When Cu2Co2PtNi (P4/mmm) is calculated with PET-OMat-S (machine-learned potential), the formation enthalpy is 0.06 eV/atom.
When Ag₃Cs₃P₂ (R-3m) is calculated with r2SCAN+D3(BJ)-ATM+SOC, the formation enthalpy is -0.41 eV/atom.
We ran r2SCAN on K2Ga3 (I4/mmm) and found that its formation enthalpy is -0.23 eV/atom.
We ran r2SCAN on K₂FBr (R-3m) and found that its formation enthalpy is -2.44 eV/atom.
We ran r2SCAN+U on PbV6O11 (C2/m) and found that its formation enthalpy is -2.39 eV/atom.
When TiBaO₃ (Amm2) is calculated with r2SCAN, the formation enthalpy is -3.41 eV/atom. When TiBaO3 (P4mm) is measured, the formation enthalpy is -1660 kJ/mol (298 K, Barin's thermochemical tables).
We ran r2SCAN on Ga₅Au₄Y₂ (Fmmm) and found that its formation enthalpy is -0.53 eV/atom.
We ran HSE06 on ilmenite-type VCuO₃ (R-3) and found that its formation enthalpy is -1.78 eV/atom.
When CoAuTe₂ (P6₃/mmc) is calculated with r2SCAN, the formation enthalpy is -0.07 eV/atom.
We ran r2SCAN on In₃ScLi₄Si₈O₂₄ (P2) and found that its formation enthalpy is -2.78 eV/atom.
When MnAg₂SiS₃Se (Cm) is calculated with HSE06, the formation enthalpy is -0.63 eV/atom.
We ran r2SCAN on Pt2Zn (P63/mmc) and found that its formation enthalpy is -0.35 eV/atom.
When In₂PdZr₆ (P-62m) is calculated with r2SCAN, the formation enthalpy is -0.37 eV/atom.
We ran r2SCAN+rVV10 on PtMnSe₄ (C2/m) and found that its formation enthalpy is -0.54 eV/atom.
When InPdThLi (F-43m) is calculated with r2SCAN, the formation enthalpy is -0.61 eV/atom.
When Ru4Al3Ge (P4/mmm) is calculated with AM05 (remark: doubtful: it includes the strain energy of another functional's geometry), the formation enthalpy is -0.57 eV/atom.